DFT results

Co2Ag3F7 (C2, monoclinic) / r²SCAN+U / maximum local magnetic moment: 2.61 μ_B / spontaneous magnetization: 0.00 T / FM stabilisation energy against the most favourable competing order: -45 meV per magnetic atom
ordered In0.75Ga0.25P (I-42m, tetragonal) / r2SCAN / bulk elastic modulus: 73 GPa
hexagonal La2O2S (P-3m1) / PW91 / harmonic mean of the directional hole effective masses: 1.593 m0
GaCo4Y (Cmmm, orthorhombic) / PBE / density ρ: 7.56 g cm⁻³ / ΔE vs. competing phases: 25 meV per atom / cohesive energy: 4.72 eV atom⁻¹ / DOS at E_F: 1.38 per eV per atom
AlBN2 (P3m1, trigonal), under uniaxial strain of -2.25% in the [1-100] direction / PET-OMat-S (machine-learned potential) / V/N: 8.3 Å3/atom
PaPS (I4/mmm, tetragonal) / r2SCAN / net magnetic moment μ: 0.00 μB/atom
Ti2RuC2N (P-3m1, trigonal) / PBEsol / second-order elastic constant C33: 442.8 GPa / second-order elastic constant C44: 200.7 GPa / direction-averaged Drude plasma frequency: 3.336 eV / basal-plane Drude plasma energy ħω_p: 2.645 eV / ħω_p,c: 4.404 eV / direction-averaged ρλ: 11.34 10⁻¹⁶ Ω m²
hexagonal zinc monosulfide / PBEsol / harmonic mean of the directional hole effective masses: 0.426 m0 / G_Hill: 33.88 GPa / E_VRH: 88.96 GPa / second-order elastic constant C11: 127.0 GPa / second-order elastic constant C12: 60.70 GPa [measured: hole mass = 0.49 m_e (in the basal plane, top), shear modulus = 33.3 GPa (single crystal), Young's modulus = 87.3 GPa (single crystal), C11 = 131.2 GPa, C12 = 60 GPa (wurtzite (2H), single crystal, 298 K)]